| formula | space group | system | functional | remark | result | measured |
|---|---|---|---|---|---|---|
| Ho3CuGeS7 | P63 | - | DFT (r2SCAN) | - | static dielectric constant ε0 15.0 | - |
| Rh₄Ti₃Zn | No. 166 | - | DFT (r2SCAN) | - | average interband contribution to Im(ε) in the 800–2500 nm range 24 | - |
| AuGaMg₂Pt | No. 15 | - | SG4 | doubtful | energy relative to the composition-weighted average of Mg₂Pt₂Ga and Mg₂Au₂Ga in their Immm forms -8.838 meV/atom | - |
| AuBa₂Sr | No. 123 | - | hybrid DFT (HSE06) | without LO-TO splitting | highest optical phonon frequency at Γ 91 cm-1 | - |
| NaSbF4 | P21/c | - | r2SCAN+rVV10 | - | 5s-projected electron count per Sb site in the occupied bands 1.6; occupied Sb 5s band centre relative to the VBM -5.16 eV; 5p-projected electron count per Sb site in the occupied bands 1.2; occupied Sb 5p band centre relative to the VBM -3.72 eV; 2p-projected electron count per F site in the occupied bands 5.6; occupied F 2p band centre relative to the VBM -3.31 eV | - |
| Ag₅AlCl₈ | No. 119 | - | r2SCAN+rVV10 shifted to the HSE06 gap | - | no(589 nm) 1.82; index of refraction along c at a wavelength of 589 nm 1.83 | - |
| MgSc2O4 | Fd-3m | (310) surface | DFT-PBEsol | - | surface energy γ 1.48 J/m^2 | - |
| K2AgNbO4 | I-4 | - | DFT (r2SCAN) | - | first-neighbor distance r(Nb–O) 1.86 Å; first-neighbor distance r(Ag–O) 2.32 Å; first-neighbor distance r(K–O) 2.59 Å | - |
| Be₃Se₄Zn | No. 215 | - | PET-OMat-S (machine-learned potential) | - | mean atomic volume 18.9 Å3/atom | - |
| Ca₃H₂Pb | No. 63 | - | WC | - | mean atomic volume 21.6 Å3/atom | volume 22.45 Å³/atom (296 K, diffraction) |
| AgCeKTe₄ | No. 59 | - | r2SCAN+rVV10 | - | Ag 4d contribution to N(EF) in states per eV per Ag atom 0.17; Ce 5d contribution to N(EF) in states per eV per Ce atom 0.034; Ce 4f contribution to N(EF) in states per eV per Ce atom 0.54; Te 5s contribution to N(EF) in states per eV per Te atom 0.011; Te 5p contribution to N(EF) in states per eV per Te atom 0.35 | - |
| NiO₇P₂Zn | No. 2 | - | r2SCAN+U | - | bulk modulus 90 GPa | - |
| MgHg3Se4 | P-43m | F on Se's site | hybrid DFT (HSE06) | - | (+1/0) CTL above the VBM 0.77 eV; donor ionization energy (+1/0) 0.00 eV | - |
| CaRu2O6 | Pnma | at 600 K | DFT (r2SCAN) | - | lattice thermal conductivity along the a axis 3.2 W/mK; lattice thermal conductivity along the b axis 5.0 W/mK; c-axis phonon thermal conductivity kph 3.2 W/mK | - |
| Na2ScTiS4 | P2/m | - | hybrid DFT (HSE06) | - | calculated band gap 1.73 eV | - |
| Sn3Ge2Si3 | P3m1 | - | DFT-PBEsol | - | lowest zone-center optical phonon frequency (negative if imaginary) 32.51 cm-1 | - |